Simulation summary

tetragonal AgHf₄In₃ (space group I4/mmm, #139)
functional: r²SCAN
DOS at the Fermi level (SOC included): 0.67 per eV per atom

orthorhombic Al₄AuCoY₂ (space group Amm2, #38)
functional: r²SCAN
computed band gap E_g: 0.0 eV

orthorhombic CrB(111)/monoclinic Ga₂Se₃(010) stack
functional: r2SCAN+rVV10
remark: this method failed a lab check: work of separation
work of interfacial separation: 1.12 J m-2

orthorhombic AlGaN₃Sc (space group Imm2, #44), 5 GPa
functional: WC
computed band gap E_g: 1.6 eV

orthorhombic ordered Ba₀.₅Ca₀.₅Si (space group Pmc2₁, #26)
functional: r²SCAN
interband ε_2 at 3 eV: 14
interband ε_2 at 5 eV: 6.6

hexagonal TeZn (space group P6₄22, #181), +6.75% shear deformation between [0001] and [11̄00]
functional: PET-OMAD-S (machine-learned potential)
lowest optical phonon frequency at Γ (imaginary shown as negative): 44.72 1/cm

PbGa2Sb2O7 (space group R32)
functional: r²SCAN
E_above_hull: 48 meV atom⁻¹
E_coh per atom: 4.41 eV atom⁻¹
calculated density: 5.69 g/cc
spin-orbit-corrected formation energy per atom: -1.588 eV atom⁻¹

HfO₂(010) (Pbca)/monoclinic BiVO₄(010) stack
functional: r2SCAN+rVV10
work of interfacial separation: 2.43 J m-2
minimum distance across the interface d_min: 2.13 Å
interfacial dipole energy: -0.256 eV

trigonal Cd₅S₂Te₄Zn (space group P3m1, #156)
functional: PET-OMat-S (machine-learned potential)
formation energy per atom: -0.5 eV atom⁻¹

monoclinic GeP (space group C2/m)
functional: SCAN
unit cell dimension a: 16.190 Å
unit-cell edge length b: 3.630 Å
lattice parameter c: 9.555 Å
unit-cell angle β: 106.03 deg
lab value: a = 15.195, b = 3.634, c = 9.194 Å (single crystal, single-crystal X-ray diffraction, on the paper's own axes)

triclinic F₂O₃Tc₂ (space group P1̄, #2)
functional: r2SCAN shifted to the HSE06 gap
computed optical absorption onset relative to E_g: 0.24 eV
direct optical absorption onset E_onset at 10 μm⁻¹: 2.46 eV
α_direct at λ = 589 nm: 0.00 per μm
ideal PCE at 0.5 μm absorber thickness (direct transitions only): 13.0 %

triclinic GaO₅V₂ (space group P1̄, #2)
functional: r2SCAN+U
elastic stiffness C11: 387 GPa
elastic stiffness C12: 163 GPa
elastic stiffness C13: 121 GPa
elastic stiffness C22: 349 GPa
elastic stiffness C23: 120 GPa
elastic stiffness C33: 353 GPa

zircon-type GeO₄Th, (101) surface plane, outermost layer Th, subsurface 2 O
functional: r²SCAN
out-of-plane displacement of outer thorium atoms (positive away from the slab centre): -0.27 Å

rhombohedral Cl₆CrRb₃ (space group R3̄c, #167), T/K = 300
functional: r2SCAN+U+rVV10
phononic part of the thermal conductivity: 0.73 W/(m K)
isotopically pure lattice thermal conductivity: 0.74 W/(m K)
lattice thermal conductivity at a crystallite size of 100 nm: 0.60 W/(m K)
lattice heat diffusivity: 0.57 mm²/s
heat capacity at constant volume (C_v): 1.28 MJ/(m³ K)
heat-capacity-weighted phonon–phonon linewidth in per cent of frequency: 4.5

vacancy-ordered double perovskite Rb2SnBr6 (space group Fm-3m)
functional: r2SCAN + spin-orbit coupling
E_g (r2SCAN+SOC): 1.49 eV

Ti4GaAl (space group C2/m)
functional: r²SCAN
volume: 16 A^3/atom

Pb6SSe2Te3 (space group P1), neutral Pb vacancy (next to 4 Se and 2 Te), 24-atom cell, from the pure elements
functional: HSE
remark: doubtful: it includes the strain energy of another functional's geometry
defect formation enthalpy ΔH_f: 2.2 eV

Sc5MgAl4 (space group P4/mmm)
functional: r²SCAN
computed band gap E_g: 0.0 eV

triclinic Cr₃O₉Sr₄ (space group P1, #1)
functional: r2SCAN+U
mean on-site force constant Φ_ii of Sr: 125 N/m
mean on-site force constant Φ_ii of Cr: 377 N/m
mean on-site force constant Φ_ii of O: 180 N/m

hexagonal Ba₃C₃IrN₃ (space group P6₃/m, #176), (0001) surface plane
functional: r²SCAN
E_surf: 0.6 J m-2

triclinic Ni₉O₁₄ (space group P1̄, #2)
functional: r2SCAN+U
magnetization M: 0.3 Bohr magnetons per atom

tetragonal Pt₄V (space group I4/m, #87)
functional: SevenNet-l3i5 (machine-learned potential)
elastic stiffness constant C44: 84.95 GPa
Voigt-Reuss-Hill Poisson ratio ν_VRH: 0.375
polycrystalline P-wave velocity: 4.245 km/s
polycrystalline shear wave velocity: 1.900 km/s
Debye characteristic temperature from elastic data: 258.0 K

tetragonal Ge₂LaMgSc (space group I4̄m2, #119)
functional: r²SCAN
ρλ figure of merit along the worst transport axis: 44.3 ×10⁻¹⁶ Ω m²

Sr2CaRhO6 (space group P21/c), at 300 K
functional: r²SCAN
median heat-carrier MFP: 28 nm
median v_g (heat carriers): 3.0 km/s
median lifetime of the phonons responsible for heat conduction: 7.1 ps

triclinic ordered TiGe₀.₁₂₅Si₀.₈₇₅ (space group P1̄, #2), single phosphorus impurity atom
functional: r²SCAN
remark: it replaces Ge
enthalpy of dissolution per solute atom at saturation: 0.41 eV
solute misfit volume: -4.6 Å³ per solute atom

monoclinic Ba₂Mo₂N₅ (space group C2/m, #12)
functional: r²SCAN
C_abs/V of a small sphere in water (400–700 nm): 7.6 μm²/μm³
C_abs/V of a small sphere in water (700–1350 nm): 2.3 μm²/μm³

BeZr/ZrO₂ interface
functional: r²SCAN
remark: a learned potential made the glass
work function of the metal surface exposed by separating the interface: 3.509 eV
ideal work of separation with unrelaxed surfaces: 4.050 J m-2

AlB2-type B₂Zr
functional: WC
electronic density of states near the Fermi level (within about 0.4 eV): 0.105 states/eV per atom

fluorite-type CaF₂, F vacancy (V_F) diffusion, 1+ charge state
functional: r²SCAN
single-hop diffusion barrier at the shortest hop distance of 2.72 Å: 0.28 eV

orthorhombic CuLiO₄V (space group Imma, #74)
functional: r²SCAN
CBM effective mass: 10.00 m_0

cubic AuBiPd₂ (space group Fm3̄m, #225)
functional: r²SCAN
G-modulus: 22.1 GPa
tensile modulus: 62.9 GPa
ν: 0.42
calculated density: 14.1 g/cc
bulk modulus: 132 GPa
universal anisotropy factor A_U: 3.8

tetragonal Ge₂Rh₂Sr (space group I4/mmm, #139), holes in the valence band
functional: r2SCAN + spin-orbit coupling
remark: The undoped crystal's own electrons and holes change the coefficient by 10 μV/K or more up to 10²¹ per cm³ at 300 K, up to 10²¹ at 600 K and up to 10²¹ at 900 K, and the second set's often at heavier doping and lower temperature too. Those values, of which some even have their sign reversed, hang on the overlap, and on giving electrons and holes the same relaxation time
Seebeck coefficient (1e+18 cm⁻³ doping, 300 K): -1 uV/K
Seebeck coefficient (1e+19 cm⁻³ doping, 300 K): -1 uV/K
Seebeck coefficient (1e+20 cm⁻³ doping, 300 K): -1 uV/K
Seebeck coefficient (1e+21 cm⁻³ doping, 300 K): -2 uV/K